C13H20O2 in Cc
functional: r²SCAN+rVV10
elastic constant (C44): 7.4 GPa
elastic constant (C55): 10.5 GPa
elastic constant (C66): 7.0 GPa
elastic constant (C15): 3.6 GPa
elastic constant (C25): 2.6 GPa
elastic constant (C35): 3.0 GPa

Fe2P-type palladium silicide
functional: r2SCAN meta-GGA
mean on site force constant (Pd): 141 N/m
mean on site force constant (Si): 142 N/m

a-Si–N–O (36.4 at.% Si, 18.2 at.% N and 45.5 at.% O), interstitial C atom (C_i)
functional: HSE06 hybrid DFT
remark: this method missed its lab check in oxides; a learned potential made the glass; HSE06 spreads holes too much in silica; often inside a band
standard deviation over sites of the vertical level above valence band (charge +1 to +2): 0.90 eV
standard deviation over sites of the vertical level above valence band (charge -1 to -2): 0.88 eV

orthorhombic FeTiSi (011) surface in Amm2, top layer Ti, then Si
functional: r2SCAN meta-GGA
tensile surface stress averaged over directions: 2.3 N/m

monoclinic lanthanum cobalt manganite in C2/m
functional: r²SCAN+U shifted to the HSE06 gap
refractive index at long wavelengths: 2.44
electronic permittivity: 5.95
refractive index at 589 nm: 2.65
birefringence at long wavelengths: 0.071
birefringence at 589 nm: 0.094
onset of direct absorption at 1 per μm: 3.01 eV
observed: La2CoMnO6 (monoclinic ordered double perovskite, P21/c): electronic permittivity = 4.9 (ceramic, 300 K, infrared reflectivity fit)

a-Al–O (40 at.% Al and 60 at.% O), As atom occupying an O site (As_O)
functional: HSE06 hybrid DFT
remark: this method failed its lab check; a learned potential made the glass
standard deviation over sites of the transition level above valence band (+1/0): 0.56 eV
standard deviation over sites of the transition level above valence band (0/-1): 0.44 eV
standard deviation over sites of the transition level above valence band (+1/-1): 0.24 eV

BaMnF4 in Cmc21
functional: r²SCAN+U
volume: 16 Å³ per atom
observed: volume = 15.93 Å³/atom (245 K, diffraction)

Pnma Ca2Si(001) on C2/c Ta2O5(100)
functional: r²SCAN+rVV10
work of separation: 1.37 J/m²
shortest distance across: 2.20 Å
interface dipole: -2.02 eV